Benchmark for AlB2-type HfB2

Formation energy
- calculated, LDA: -1.098 eV/atom
- calculated, RPBE: -0.98 eV/atom
- calculated, TPSS: -1.079 eV/atom
- calculated, PET-OMATPES (a learned potential that was trained on r²SCAN), at its own relaxed structure and not DFT's: -1.084 eV/atom
- calculated, PBE0: -1.087 eV/atom
- calculated, BEEF-vdW: -1.025 eV/atom
- calculated, optB86b-vdW: -1.048 eV/atom
- calculated, HSEsol: -1.134 eV/atom
- calculated, HSE06: -1.087 eV/atom
- calculated, PET-OMat-S (machine-learned potential): -1.001 eV/atom
- calculated, RPA, on the r²SCAN structure: -1.03 eV/atom
- calculated, RPA@r²SCAN: -1.027 eV/atom
- calculated, WC: -1.061 eV/atom
- calculated, PBE: -1.009 eV/atom
- lab: -329 kJ/mol, or -1.14 eV/atom (formation enthalpy, 298 K)

Band gap
- calculated, vdW-DF2: 0.00 eV
- calculated, M11-L: 0.00 eV
- calculated, PBE: 0.00 eV
- calculated, MS2: 0.00 eV
- calculated, LAK: 0.00 eV
- calculated, PBEsol+SOC: 0.00 eV
- calculated, LDA: 0.00 eV
- calculated, WC: 0.00 eV
- calculated, TPSS: 0.00 eV
- calculated, r²SCAN+D3(BJ)+SOC: 0.00 eV
- calculated, r2SCAN: 0.00 eV
- calculated, PBEsol: 0.00 eV
- calculated, rVV10: 0.00 eV
- calculated, rSCAN: 0.00 eV
- lab: 0 eV (a metal, no gap)

Heat capacity at 300 K
- calculated, PET-OMAD-S (machine-learned potential): 50.58 J/(K mol HfB2)
- calculated, PBEsol: 48.3 J/(K mol HfB2)
- calculated, PBEsol, quasi-harmonic to first order, at constant pressure: 48.9 J/(K mol HfB2)
- calculated, r2SCAN: 48.9 J/(K mol HfB2)
- calculated, LDA: 47.85 J/(K mol HfB2)
- calculated, PBE: 49.14 J/(K mol HfB2)
- lab: 49.45 J/(mol K) (heat capacity, AlB2 type)
- lab: 49.45 J/(mol K) (heat capacity, 298 K)
- lab: 11.89 cal/(mol K) (heat capacity, 293 K)
- lab: 50.1 J/(mol K) (heat capacity)

Resistivity at 300 K
- calculated, r2SCAN: 4.987 μΩ cm
- calculated, PBEsol: 4.739 μΩ cm
- calculated, PBEsol + SOC: 5.3 μΩ cm
- calculated, the Boltzmann equation for a metal (on r²SCAN's electron-phonon coupling, with PBEsol's spin-orbit correction): 5.58 μΩ cm
- lab: 10 μΩ cm
- lab: 8.8 μΩ cm (293 K)
- lab: 11 μΩ cm
- lab: 9 μΩ cm (hexagonal)

Young's modulus
- calculated, HSE06: 591 GPa
- calculated, PBE+D3: 579 GPa
- calculated, PET-OMat-S (machine-learned potential): 534.6 GPa
- calculated, revPBE: 531 GPa
- calculated, r²SCAN0: 612 GPa
- calculated, PBEsol: 581.8 GPa
- calculated, PBE: 552.5 GPa
- calculated, PBE0: 601 GPa
- calculated, LAK: 583 GPa
- calculated, HSE06+D3: 636 GPa
- calculated, r²SCAN+D3: 586 GPa
- calculated, LDA: 600.7 GPa
- calculated, r2SCAN: 572 GPa
- calculated, optB88-vdW: 536 GPa
- lab: 500 GPa (298 K)
- lab: 581 GPa (polycrystal, 97.2% dense, micro-indentation at 3 N)
- lab: 480 GPa (hexagonal)
- lab: 497 GPa (polycrystal)

Bulk modulus
- calculated, B3LYP: 248 GPa
- calculated, RPA, on the r²SCAN structure: 262 GPa
- calculated, rev-vdW-DF2: 258 GPa
- calculated, revTPSS: 267 GPa
- calculated, PET-OMat-S (machine-learned potential): 238.9 GPa
- calculated, PET-OMat, Reuss's bound at 300 K, on a structure that the potential relaxed and DFT didn't: 228 GPa
- calculated, HSE06: 262 GPa
- calculated, PBEsol, Reuss's bound at 300 K, on the crystal relaxed again in that: 253 GPa
- calculated, r²SCAN0: 266 GPa
- calculated, vdW-DF3-opt2: 260 GPa
- calculated, LDA: 277.8 GPa
- calculated, PBEsol: 265.9 GPa
- calculated, PET-MAD-S 1.6 (machine-learned potential): 189.6 GPa
- calculated, PBE0: 263 GPa
- lab: 282 GPa (powder, radial X-ray diffraction under pressure)
- lab: 222 GPa
- lab: 210 GPa (298 K, derived from measured Young's and shear moduli; common value for TiB2, ZrB2 and HfB2)

Lattice constant c
- calculated, HSE06: 3.455 Å
- calculated, PBE: 3.487 Å
- calculated, r2SCAN: 3.479 Å
- calculated, rev-vdW-DF2: 3.483 Å
- calculated, optB88-vdW: 3.507 Å
- calculated, PBE0: 3.477 Å
- calculated, PBEsol: 3.449 Å
- calculated, RPBE: 3.508 Å
- calculated, revTPSS: 3.452 Å
- calculated, LDA: 3.421 Å
- calculated, vdW-DF2: 3.583 Å
- calculated, revPBE+D3: 3.443 Å
- calculated, optB86b-vdW: 3.483 Å
- calculated, revPBE: 3.502 Å
- lab: 3.476 Å (hexagonal)

Shear modulus
- calculated, HSE06: 263 GPa
- calculated, LDA: 264 GPa
- calculated, HSE06+D3: 285 GPa
- calculated, PBE: 243.1 GPa
- calculated, rev-vdW-DF2: 243 GPa
- calculated, HSEsol: 273 GPa
- calculated, optB86b-vdW: 243 GPa
- calculated, BLYP: 214 GPa
- calculated, SCAN: 251 GPa
- calculated, r2SCAN: 253 GPa
- calculated, PBE0: 269 GPa
- calculated, PBEsol: 256.7 GPa
- calculated, BEEF-vdW: 245 GPa
- calculated, AM05: 259 GPa
- lab: 223 GPa (ceramic)

Thermal expansion at 300 K
- calculated, PBE: 5.01 10⁻⁶/K
- calculated, PBEsol, fully quasi-harmonic: 5 10⁻⁶/K
- calculated, PBEsol, quasi-harmonic to first order: 4.9 10⁻⁶/K
- calculated, PET-OMAD-S (machine-learned potential): 4.864 10⁻⁶/K
- calculated, PBEsol: 4.687 10⁻⁶/K
- calculated, LDA: 4.531 10⁻⁶/K
- calculated, r2SCAN: 5 10⁻⁶/K
- lab: 6.3 10⁻⁶/K (300 to 1300 K)
- lab: 5.3 10⁻⁶/K (ceramic, mean up to the given temperature)
- lab: 5.7 10⁻⁶/K
- lab: 5.26 10⁻⁶/K (AlB2 type, 298 to 773 K)

Poisson's ratio
- calculated, vdW-DF3-opt2: 0.141
- calculated, PBE: 0.134
- calculated, revPBE+D3: 0.124
- calculated, LDA: 0.138
- calculated, PET-OMat-S (machine-learned potential): 0.127
- calculated, vdW-DF2: 0.151
- calculated, r2SCAN: 0.131
- calculated, r²SCANh: 0.125
- calculated, PET-MAD-S 1.6 (machine-learned potential): 0.098
- calculated, B3LYP: 0.134
- calculated, PBE0: 0.119
- calculated, PBEsol: 0.134
- calculated, HSE06: 0.123
- calculated, optB88-vdW: 0.143
- lab: 0.12 (298 K)
- lab: 0.118